We ran r²SCAN, harmonic on Co1 Ge2 Sm1 (space group Cmcm, #63) and found that its upper-to-lower edge frequency ratio of the lowest phonon band gap (r2SCAN, 1 if no gap) is 1.04, its E_ZPE (r2SCAN) is 29.7 meV atom⁻¹ and its harmonic vibrational entropy at 298 K from r2SCAN is 139.2 J/(mol K). When scheelite-type calcium tungstate (CaWO4) is calculated with DFT (PBEsol), the coefficient of linear expansion at 300 K averaged over the three principal axes is 10.70 ×10⁻⁶ K⁻¹, the mode-averaged Grüneisen parameter at T = 300 K is 1.065, the C_p at 300 K is 114.66 J/(mol K) and the third-law entropy at 298.15 K is 129.90 J/(mol K). Experimentally, it has a linear thermal expansion coefficient of 14.1 10⁻⁶/K (scheelite, polycrystal, 298 to 1123 K, dilatometry), a Grüneisen parameter of 1.248 (tetragonal, 293 K, Hill average of measured adiabatic single-crystal elastic constants), a heat capacity of 114.1 J/(mol K) (single crystal, 298.15 K, adiabatic calorimetry) and a standard entropy of 126.4 J/(mol K) (scheelite, 298.15 K). We ran r²SCAN, quasi-harmonic to first order, at constant pressure, with the electrons' part, if any on Ca2Pb (space group Pnma) and found that its r2SCAN-calculated heat capacity Cp at 300 K is 73.8 J/(mol K). When Bi3 Te10 Tl5 Tm2 (space group Cmcm, #63) (element: Tl) is calculated with a learned potential, harmonic, at constant volume, on a structure that the potential relaxed and DFT didn't, the lattice specific heat C_v at 298 K (harmonic phonons, ML potential) is 492 J/(mol K).